{"formula": "RbTlMn2Br8", "sg": "P-3", "xc": "HSE06", "calculated direct band gap [eV]": 1.75, "calculated electronic band gap E_g with SOC included [eV]": 1.67}
{"formula": "lithium gallium silicide LiGa₆Si", "sg": "#44", "xc": "HSE06", "calculated direct band gap [eV]": 1.26}
{"formula": "cubic GeV₄S₈", "xc": "HSEsol", "calculated direct band gap [eV]": 1.03, "volumetric mass density [g/cc]": 3.88, "decomposition energy ΔE_d (compound minus competing phases) [meV per atom]": 23, "observed": "band gap 0.3 eV (single crystal, dc resistivity), density 3.932 g/cm³ (cubic, calculated from X-ray cell)"}
{"formula": "calcium cobalt oxide Ca₂CoO₄", "sg": "#14", "xc": "HSE06", "calculated direct band gap [eV]": 3.11, "volumetric mass density [g/cc]": 3.67, "decomposition energy ΔE_d (compound minus competing phases) [meV per atom]": 75}
{"formula": "barium cobalt ruthenium oxide Ba₂CoRuO₆", "sg": "#12", "xc": "HSE06", "calculated direct band gap [eV]": 2.31}
{"formula": "CmSeCl", "sg": "#62", "xc": "HSE06", "calculated direct band gap [eV]": 2.21, "calculated electronic band gap E_g with SOC included [eV]": 2.09}
{"formula": "Li₂CN₂ (lithium cyanamide)", "sg": "#139", "xc": "HSE06", "calculated direct band gap [eV]": 4.89, "calculated electronic band gap E_g with SOC included [eV]": 4.88}
{"formula": "Sr₂SiSe₄", "sg": "#62", "xc": "HSE06", "calculated direct band gap [eV]": 3.44, "calculated electronic band gap E_g with SOC included [eV]": 3.41}
{"formula": "americium molybdenum oxide AmMoO₄", "sg": "#15", "xc": "HSE06", "calculated direct band gap [eV]": 1.09}
{"formula": "Sn(SeO₃)₂ (tin(IV) selenite)", "sg": "#205", "xc": "HSE06", "calculated direct band gap [eV]": 4.79, "calculated electronic band gap E_g with SOC included [eV]": 4.69, "calculated direct gap E_g,dir with spin-orbit coupling included [eV]": 4.78}
{"formula": "Sr3BiN", "sg": "Pm-3m", "xc": "HSE06", "calculated direct band gap [eV]": 0.92, "calculated electronic band gap E_g with SOC included [eV]": 0.58, "calculated direct gap E_g,dir with spin-orbit coupling included [eV]": 0.58, "observed": "optical gap 0.89 eV (at an unstated temperature, by diffuse reflectance, on a powder)"}
{"formula": "manganese gallium oxide MnGaO₃", "sg": "#73", "xc": "HSE06", "calculated direct band gap [eV]": 3.34, "volumetric mass density [g/cc]": 5.64, "decomposition energy ΔE_d (compound minus competing phases) [meV per atom]": 9}
{"formula": "copper indium selenide CuIn₅Se₈", "sg": "#111", "xc": "HSE06", "calculated direct band gap [eV]": 1.12, "calculated electronic band gap E_g with SOC included [eV]": 1.09, "observed": "CuIn5Se8 (P-42m): band gap 1.32 eV (film)"}
{"formula": "CsSnBrCl₂", "sg": "#140", "xc": "HSE06", "calculated direct band gap [eV]": 1.15, "calculated electronic band gap E_g with SOC included [eV]": 1.02, "calculated direct gap E_g,dir with spin-orbit coupling included [eV]": 1.02, "observed": "CsSnBrCl2 (alloy, Pm-3m): band gap 2.42 eV (diffuse reflectance)"}
{"formula": "Ba₂Mg₂Sb₂O", "sg": "#194", "xc": "HSE06", "calculated direct band gap [eV]": 2.01, "calculated electronic band gap E_g with SOC included [eV]": 1.18, "calculated direct gap E_g,dir with spin-orbit coupling included [eV]": 1.95}
{"formula": "Cu₅O₄F", "sg": "#2", "xc": "HSE06", "calculated direct band gap [eV]": 1.48, "volumetric mass density [g/cc]": 5.29}
{"formula": "NaLi₂SbBr₆", "sg": "#146", "xc": "HSE06", "calculated direct band gap [eV]": 3.86, "calculated electronic band gap E_g with SOC included [eV]": 3.53, "calculated direct gap E_g,dir with spin-orbit coupling included [eV]": 3.55}
{"formula": "SeO2", "sg": "P42/mbc", "xc": "r2SCAN", "calculated direct band gap [eV]": 4.33}
{"formula": "indium aluminum telluride InAlTe₃", "sg": "#9", "xc": "HSE06", "calculated direct band gap [eV]": 1.84, "calculated electronic band gap E_g with SOC included [eV]": 1.44, "volumetric mass density [g/cc]": 4.98, "decomposition energy ΔE_d (compound minus competing phases) [meV per atom]": 7}
{"formula": "Ba₃TeO₆ (barium orthotellurate)", "sg": "#225", "xc": "HSE06", "calculated direct band gap [eV]": 5.35, "calculated electronic band gap E_g with SOC included [eV]": 5.35, "calculated direct gap E_g,dir with spin-orbit coupling included [eV]": 5.35}
{"formula": "Tl₂PuI₂Br₄", "sg": "#71", "xc": "r²SCAN+rVV10", "calculated direct band gap [eV]": 0.94, "calculated electronic band gap E_g with SOC included [eV]": 0.79}
{"formula": "CuIBr3", "sg": "P-1", "xc": "HSE06", "calculated direct band gap [eV]": 1.35}
{"formula": "Sr₂AlNbO₆ (strontium aluminum niobate)", "sg": "#225", "xc": "GW (G0W0 from r²SCAN)", "calculated direct band gap [eV]": 5.10, "Z factor at the valence band edge": 0.77, "Z factor at the conduction band edge": 0.80, "calculated electronic band gap E_g with SOC included [eV]": 5.07, "calculated direct gap E_g,dir with spin-orbit coupling included [eV]": 5.07}
{"formula": "barium zirconium oxide Ba₂Zr₃O₈", "sg": "#12", "xc": "r2SCAN", "calculated direct band gap [eV]": 4.61}